Computed values

We ran r2SCAN on ThCo3Ni2 in P6/mmm and found that its formation energy is -0.2 eV/atom.
We ran PBEsol on trigonal ZnMgO$_{2}$ in P3m1 and found that its computed smallest direct gap is 1.726 eV. Measurements on ZnMgO2 (alloy, P63mc) find a band gap of 4.5 eV (film).
We ran PET-OMAD-S (machine-learned potential) on cubic BiAg$_{4}$Mg$_{4}$Sb$_{3}$ in P$\bar{4}$3m and found that its transverse speed of sound in a polycrystal is 1.514 km/s and its elastic Debye temperature is 179.1 K.
When wurtzite ZnO in P63mc is calculated with HSE06+D3(BJ), the computed smallest direct gap is 2.511 eV. Measurements on it find a band gap of 3.2 eV (300 K).
When Cs3Sb2F9 in P-3m1 is calculated with r2SCAN+rVV10, the density is 4.27 g/cm³, the energy above competing phases is 109 meV/atom and the cohesive energy is 3.87 eV/atom.
When tetragonal CrCs$_{3}$F$_{5}$ in P4/mmm is calculated with r2SCAN+U, the formation energy is -2.8 eV/atom.
When orthorhombic ThGeTe$_{4}$ in Cmc2$_{1}$ is calculated with rev-vdW-DF2, the volume is 33 Å³/atom.
We ran rSCAN on ScGaN2 in R-3m and found that its volume is 10 Å³/atom.
When TaCo6Ge6 in P6/mmm (-2% uniaxial strain along [1-100]) is calculated with PBE, the lattice constant a is 4.953 Å, the lattice constant c is 7.781 Å, the density is 9.624 g/cm³, the mean distance to the nearest neighbour is 2.450 Å, the shortest distance from Ta to its first shell of neighbours is 2.606 Å and the longest distance from Ta to its first shell of neighbours is 3.183 Å.
When tetragonal CdMgTe$_{2}$ in P$\bar{4}$m2 is calculated with PET-OMAD-S (machine-learned potential), the elastic constant C44 is 15.69 GPa, the Poisson's ratio (Hill average) is 0.366, the longitudinal speed of sound in a polycrystal is 3.301 km/s, the transverse speed of sound in a polycrystal is 1.519 km/s and the elastic Debye temperature is 157.7 K.
We ran G0W0@HSE06 on CdMnO2 in I-42d (start: HSE06) and found that its band gap by G0W0 from HSE06 is 1.59 eV, its least direct gap within one spin by G0W0 from HSE06 is 1.64 eV, its splitting of the conduction edge between the spins by G0W0 from HSE06 is 0.00 eV and its splitting of the valence edge between the spins by G0W0 from HSE06 is 0.00 eV.
We ran PBE on rhombohedral Ga$_{3}$Ir$_{5}$Sc$_{2}$ in R$\bar{3}$m (no spin) and found that its density is 13.83 g/cm³, its cohesive energy is 5.98 eV/atom and its states at Fermi level is 0.15 per eV per atom.
We ran r2SCAN+rVV10 on monoclinic HfGeTe$_{3}$ in C2/m and found that its volume is 30 Å³/atom.
When a two-dimensional crystal of trigonal Ge$_{2}$P$_{2}$Te in P$\bar{3}$m1 (1 layer) is calculated with PBE+D3(BJ), the mean distance to the nearest neighbour is 2.430 Å, the height between the outermost atoms is 7.702 Å and the lattice constant a is 3.611 Å.
We ran r2SCAN+U on trigonal MoCuK$_{2}$F$_{6}$ in P$\bar{3}$m1 and found that its largest atomic moment is 1.72 μB, its magnetisation is 0.00 T and its lead of parallel spins over the best other order is -5 meV per magnetic atom.
When tetragonal TiZr$_{2}$TaN$_{4}$ in P4/mmm is calculated with PET-OMat-S (machine-learned potential) (remark: without LO-TO splitting), the highest zone-center phonon is 527 cm-1.
We ran r2SCAN on tetragonal Ga$_{3}$Rh$_{2}$Ni$_{4}$Ta$_{3}$ in I4/mmm and found that its magnetic moment is 0.0 μB/atom.
We ran r2SCAN+rVV10 on triclinic TaHg$_{2}$OF$_{5}$ in P1 and found that its density is 7.72 g/cm³ and its cohesive energy is 4.45 eV/atom.
We ran r2SCAN on tetragonal OsUPN in P4/nmm and found that its volume is 16 Å³/atom.
We ran r2SCAN+D4 on 2H-CdI2 in P-3m1 and found that its holes' least distance to the next band, among the states near their edge is 0.00 eV, its hole mass in the lightest direction is 0.72 mₑ, its hole mass in the heaviest direction is 2.93 mₑ, its holes' distance to the next band at their edge is 0.27 eV and its mean electron mass within the layers is 0.44 mₑ.
When YSi2 in R-3m (on the lattice of CaSi2) is calculated with r2SCAN, the density of states within about 0.2 eV of the Fermi level is 0.432 states/eV per atom, the mean Fermi velocity is 5.676 10⁵ m/s, the Drude plasma energy (mean over directions) is 4.219 eV, the Drude plasma energy (along c) is 3.131 eV, the resistivity times mean free path, ρλ (mean over directions) is 16.89 10⁻¹⁶ Ω m² and the resistivity times mean free path, ρλ (in the basal plane) is 14.18 10⁻¹⁶ Ω m².
When tetragonal Zn$_{2}$CdO$_{3}$ in I$\bar{4}$m2 is calculated with PBEsol, the bulk modulus is 131 GPa.
When Ba2AlGaSi2H2 in Cm is calculated with PBEsol, the longitudinal speed of sound in a polycrystal is 4.956 km/s, the transverse speed of sound in a polycrystal is 3.068 km/s and the elastic Debye temperature is 370.5 K.
When a cubic lithium aluminum tetrafluoride(110) slab in P$\bar{4}$3m (11.7 Å film) is calculated with HSE06@PBE, the computed smallest direct gap is 8.912 eV.